Calculated properties

C2H6O6 (space group P21/c), at 6 GPa by rVV10 (remark: without LO-TO splitting) -> highest zone-center phonon frequency 3006 cm-1; vs measured: C2H6O6 (P21/c) at ambient pressure: highest zone-centre phonon 3498 cm⁻¹ (295 K, polarized infrared reflectance)
rhombohedral Ti2VP3O12 (space group No. 167) by r2SCAN+U shifted to the HSE06 gap -> refractive index at 589 nm (across c) 1.90, refractive index at 589 nm (along c) 1.68
CaIrFeP2 (space group I-4m2) by DFT-PBEsol -> density of states within about 0.2 eV of the Fermi level 0.386 states/eV per atom, shear modulus (Hill average) 94.60 GPa, Young's modulus (Hill average) 230.7 GPa, elastic constant C11 301.0 GPa, elastic constant C12 116.2 GPa, elastic constant C13 73.27 GPa
tetragonal K2Rb2OI2 (space group No. 139), small electron polaron by r2SCAN+rVV10 (remark: no self-trapped carrier was found) -> trapping energy 0.00 eV
YIrSi (space group Pnma) by vdW-DF-cx -> density of states within about 0.4 eV of the Fermi level 0.441 states/eV per atom
Sr3GeBr2 (space group Immm) by DFT-r2SCAN -> bulk modulus 26 GPa
orthorhombic Ni5Ti (space group No. 65), -3% [001] uniaxial strain by DFT-HSE06 -> lowest optical phonon at the zone centre (negative if imaginary) 156.7 cm⁻¹
Sc2InPuO8 (space group Cmmm) by DFT-r2SCAN -> hole mass (along c) 1.6 m_e, hole mass (along a) 2.4 m_e, hole mass (along b) 8.7 m_e
DyAsO4 (space group I41/amd), at 600 K by DFT-r2SCAN -> lattice thermal conductivity 5.4 W/(m K), isotopically pure lattice thermal conductivity 5.4 W/(m K), lattice thermal conductivity in 100 nm grains 4.1 W/(m K), lattice thermal diffusivity 1.9 mm²/s, isochoric heat capacity 2.88 MJ/(m³ K), heat capacity weighted anharmonic linewidth percent of frequency 2.9
tetragonal GaRh3Sc4 (space group No. 123) by DFT-r2SCAN -> shear modulus 54.8 GPa, Young's modulus 144 GPa, Poisson ratio 0.31, density 6.78 g/cm³, hydrostatic bulk modulus 127 GPa, universal anisotropy index 0.10
Cd4S3Se (space group Pmmm) by HSE03 -> calculated band gap 0.60 eV
monoclinic AlPt2La2 (space group No. 15) by DFT-r2SCAN -> plasma frequency 2.63 eV, rms Fermi velocity 3.12 ×10⁵ m/s, resistivity times mean free path 23.3 ×10⁻¹⁶ Ω m², lowest plasma frequency 2.41 eV, highest plasma frequency 2.98 eV, resistivity times mean free path along best axis 19.4 ×10⁻¹⁶ Ω m²
hcp Rh, pressure: 4 GPa by DFT (LDA) -> resistivity times mean free path, ρλ (along c) 2.599 10⁻¹⁶ Ω m²
orthorhombic CuPd2Ti (space group No. 59) by DFT-r2SCAN -> resistivity times mean free path along worst axis 20.6 ×10⁻¹⁶ Ω m²
famatinite-type Cu3AsSe4, dilute Sn dopant by DFT-r2SCAN (remark: it replaces As) -> heat of solution at saturation -0.02 eV, change of volume 6.9 Å³ per solute atom
monoclinic HfAsO4F (space group No. 12) by DFT-r2SCAN -> distance to the next valence band 0.04 eV
rhombohedral BaNi2P2O8 (space group No. 148), calculated at 300 K by r2SCAN+U -> frequency below which heat is carried in 100 nm grains (50%) 97 cm-1, frequency below which heat is carried in 100 nm grains (90%) 243 cm-1
tetragonal ordered Cd0.5Zn0.5O (space group No. 115), calculated at 300 K by DFT-r2SCAN -> lattice thermal conductivity (a) 19 W/(m K), lattice thermal conductivity (b) 19 W/(m K), lattice thermal conductivity (c) 12 W/(m K)
zircon-type HfSiO4, vacancy-H pair (V_O–H_i) by PBE0 -> binding energy (positive if they attract) (v_O(+2) + H_i(+1) → v_O–H_i(+3)) -0.15 eV, binding energy (positive if they attract) (v_O(0) + H_i(-1) → v_O–H_i(-1)) 0.46 eV, binding energy (positive if they attract) (v_O(-1) + H_i(-1) → v_O–H_i(-2)) 0.84 eV, binding energy (positive if they attract) (v_O(-2) + H_i(-1) → v_O–H_i(-3)) 0.61 eV
rhombohedral ZnSe (space group No. 160) by DFT-r2SCAN -> formation energy -0.85 eV/atom; vs measured: ZnSe (stilleite, F-43m): formation enthalpy -39.1 kcal/mol, or -0.848 eV/atom (298 K)
orthorhombic Mn4Hf3Si4 (space group No. 71) by DFT-r2SCAN -> plasma frequency 1.52 eV, rms Fermi velocity 1.82 ×10⁵ m/s, resistivity times mean free path 42.6 ×10⁻¹⁶ Ω m², lowest plasma frequency 0.85 eV, highest plasma frequency 1.91 eV, resistivity times mean free path along best axis 29.2 ×10⁻¹⁶ Ω m²
orthorhombic NbTaRaSe4 (space group No. 57), temperature: 600, bands: hse06, carriers: holes, doping: 19 by AMSET without the carriers' screening of phonons (r2SCAN's bands fitted to HSE06's, with spin-orbit coupling) -> mobility of holes at 600 K by AMSET 37 cm²/(V s), mobility of holes at 600 K by AMSET along the second-best axis 49 cm²/(V s), share of polar phonons in the pure crystal's scattering of holes at 600 K 95 %, rate at which polar phonons scatter holes in the pure crystal at 600 K 88.6 per ps, mobility with 10¹⁹ holes per cm³ at 600 K by AMSET 32 cm²/(V s), conductivity with 10¹⁹ holes per cm³ at 600 K by AMSET 51 S/cm
tetragonal PdCo2Ti2 (space group No. 127) by DFT-r2SCAN -> interband ε2 (0.5 eV) 90, interband ε2 (0.75 eV) 55, interband ε2 (1 eV) 45, interband ε2 (1.25 eV) 36, interband ε2 (1.5 eV) 30, interband ε2 (2 eV) 25
BiTaO4 (space group Pnna), Ta 4f core level, reference: tantalum, in space group 229 by DFT-r2SCAN -> binding energy from the valence band top 23.52 eV, binding energy shift 1.92 eV, initial state part of the shift 0.21 eV, screening part of the shift 1.71 eV
rhombohedral TiAs2S6 (space group No. 146) by HSE06+D3 -> highest zone-centre vibration of the computed cell 427.5 cm⁻¹
Co5Se8 (space group I-4m2), neutral Se vacancy (3-fold site), 26-atom cell by DFT-r2SCAN -> mean outward shift of the defect site's first shell of neighbours 0.175 Å, largest shift of a host atom 0.202 Å
Sm2Se2S (space group Cmcm) by the study of doping limits (r2SCAN+rVV10, against HSE06's band edges) -> n-type doping limit below the conduction-band bottom -1.21 eV, p-type doping limit above the valence-band top -0.49 eV
MnSiO3 (space group P21/c) by DFT-HSE06 -> sizes of the largest moments within atomic spheres (Mn) 4.24 μB
trigonal NpPb2Li2O6 (space group No. 147) by r2SCAN+rVV10 -> exfoliation energy 14.1 meV/Å², exfoliation energy 32 meV/atom, exfoliation energy from a better stacking 15.1 meV/Å², layer ionisation energy 4.63 eV
monoclinic CaSeO4 (space group No. 14) by DFT-HSE06 -> calculated band gap 6.02 eV
Ga4Al3As7 (space group R3m) by rSCAN -> calculated band gap 1.30 eV
triclinic C12H10F13IN2S (space group No. 2) by r2SCAN+rVV10 -> electrons per atom (filled shells, C 2p) 2.2, band centre from the valence band top (filled shells, C 2p) -6.92 eV, electrons per atom (filled shells, H 1s) 0.6, band centre from the valence band top (filled shells, H 1s) -6.46 eV, electrons per atom (filled shells, N 2p) 3.2, band centre from the valence band top (filled shells, N 2p) -6.75 eV